Computed values

When SnCdS2 (P4/mmm) is calculated with rev-vdW-DF2, the ΔH_f is -0.6 eV/atom.

We ran DFT-r2SCAN on U4Tc7Si6 (Im-3m) and found that its ΔH_f is -0.6 eV/atom.

We ran DFT-HSE06 on Y4PAsBi2 (No. 10) and found that its ΔH_f is -1.5 eV/atom.

When NaH (Fm-3m) is measured, the formation enthalpy is -13.487 kcal/mol (298 K, reaction calorimetry with water). When NaH (No. 225) is calculated with r²SCAN+D3, the ΔH_f is -0.3 eV/atom.

We ran DFT-r2SCAN on AlIn2PSb2 (No. 119) and found that its ΔH_f is -0.3 eV/atom.

When Sc6FeSn2 (P-62m) is calculated with DFT-r2SCAN, the ΔH_f is -0.4 eV/atom.

As measured, SiAs2 (Pbam) has a formation enthalpy of -11.1 kJ/mol (298 K, direct synthesis drop calorimetry). We ran DFT-r2SCAN on pyrite-type SiAs2 and found that its ΔH_f is 0.0 eV/atom.

We ran SOGGA on Al2CuAgS4 (No. 121) and found that its ΔH_f is -0.7 eV/atom.

We ran OFR2 on Pb3Sn (No. 59) (remark: doubtful: it includes the strain energy of another functional's geometry) and found that its ΔH_f is 0.2 eV/atom.

We ran DFT-r2SCAN on IrMn3 (No. 139) (remark: doubtful: it includes the strain energy of another functional's geometry) and found that its ΔH_f is 0.0 eV/atom.

When Pd5NiSc2 (No. 55) is calculated with DFT-r2SCAN, the ΔH_f is -0.8 eV/atom.

We ran PET-OMat-S (machine-learned potential) on VMo2C (No. 194) and found that its ΔH_f is 0.0 eV/atom.